GeSi14Sn [Cm, #8], Va_Si^{0} defect (site 5 of 10), 32-atom cell, chemical potentials of the pure elements; PBEsol; ΔE_f 1.90 eV
IrTi2 [I4/mmm, #139]; r²SCAN; net magnetization 0.00 Bohr magnetons per atom
CsCl-type HfOs; rev-vdW-DF2; DOS within ~0.2 eV of E_F 0.173 states/eV per atom; modulus of rigidity (Hill average) 124.8 GPa; VRH-averaged elastic modulus E 317.1 GPa; C11 422.6 GPa; C12 133.4 GPa; C44 113.1 GPa
PbFCl-type CaClH [P4/nmm, #129]; r²SCAN+rVV10; theoretical density 2.59 g/cm³; cohesive energy 3.76 eV per atom [measured: density 2.45 g/cm³ (PbClF type, 298 K)]
CuLuS3Sr [Cmcm, #63]; HSE06; computed smallest direct gap 2.48 eV
TiNb2C [I4/mmm]; PBE; E_form -0.23 eV per atom
CrVO4-type InO4P; optB86b-vdW; theoretical density 4.75 g/cm³ [measured: density 4.9 g/cm³]
MgGeN2 [P3m1]; LDA; computed energy gap 0.24 eV [measured: MgGeN2 (Pna21): band gap 4.28 eV (film, optical transmittance)]
Ir3P2Sc3Si [P-62m, #189]; r²SCAN; net magnetization 0.00 Bohr magnetons per atom
Mg2Si [Fm-3m], +3% uniaxial strain along [111]; PET-OMAD-S (machine-learned potential); volume 21.5 Å³/atom [measured: unstrained Mg2Si (Fm-3m): volume 21.22 Å³/atom (diffraction)]
ClLuO [R-3m, #166]; r²SCAN+D4; volume 18.3 Å³/atom
Li7O6Ta [R3, #146]; r²SCAN; theoretical density 4.22 g/cm³; energy relative to competing phases 35 meV per atom; cohesive energy 4.95 eV per atom
half-Heusler HfNiSn; PET-MAD-S 1.6 (machine-learned potential); frequency of the lowest Γ-point optical mode (negative values denote imaginary frequencies) 169.9 cm⁻¹; lattice thermal conductivity at 300 K, averaged over x, y and z 17.80 W/mK; isotopically pure lattice thermal conductivity κ_pure at 300 K, averaged over x, y and z 18.32 W/mK [measured: thermal conductivity 6.7 W/(m K) (half-Heusler, 298 K)]
O [I4/mmm, #139]; r²SCAN+D4; theoretical density 1.80 g/cm³; energy relative to competing phases -66 meV per atom [measured: O2 (γ, cubic, Pm-3n): density 1.32 g/cm³ (48 K, X-ray)]
RbGaSe2 [C2/c], temperature: 300; Boltzmann equation in r²SCAN; mean phonon thermal conductivity at 300 K calculated with the r2SCAN functional 0.66 W/mK; κ_lat along the lowest-conductivity axis (T = 300 K, BTE, r²SCAN) 0.26 W/mK; lattice thermal conductivity anisotropy ratio κ_max/κ_min at 300 K (BTE, r2SCAN) 5.63; mean relative phonon linewidth at 300 K (BTE, r2SCAN) 7.9 %; Wigner coherence term as a fraction of the total lattice thermal conductivity at 300 K (r2SCAN, Boltzmann transport) 16 %
CaNaSb [Pnma, #62]; HSE06; computed energy gap 1.78 eV
Al2LaLuO6 [P21/m, #11]; r²SCAN; elastic shear modulus 122 GPa; modulus of elasticity 304 GPa
F4KMo [P4/mbm, #127]; PBE; volume 17.5 Å³/atom
SSe3W2 [Cm, #8], two-dimensional structure, 1-layer-thick film; LDA; electron band mass 0.36 mₑ
BiGe3InTe5 [R3m, #160]; r²SCAN+rVV10; net magnetization 0.00 Bohr magnetons per atom
cubic BN, (001)-plane biaxial strain: -3%; PBE (remark: without LO-TO splitting); maximum zone-center phonon frequency (no LO-TO splitting) 1114 cm⁻¹ [measured: unstrained BN (zinc blende (cubic), F-43m): highest zone-centre phonon 1056 cm⁻¹ (Raman scattering)]
K2LiScH6 [Fm-3m]; PBE; net magnetization 0.00 Bohr magnetons per atom
2H-SiC [P63mc], +1.2% uniaxial strain along [0001]; PBEsol; lattice parameter a 3.074 Å; c 5.111 Å; theoretical density 3.183 g/cm³; mean NN distance 1.887 Å; distance from carbon to the closest atom in its first coordination shell 1.887 Å; longest C bond length in the first coordination shell 1.914 Å [measured: unstrained SiC (2H (wurtzite), P63mc): a = 3.08, c = 5.05 Å; unstrained SiC (2H wurtzite, P63mc): density 3.2 g/cm³ (single crystal, X-ray density, X-ray diffraction)]
half-Heusler NiSbSc, external pressure of 10 GPa; PBEsol (remark: doubtful: the gap is so narrow that the bands may be inverted); electron band mass 0.76 mₑ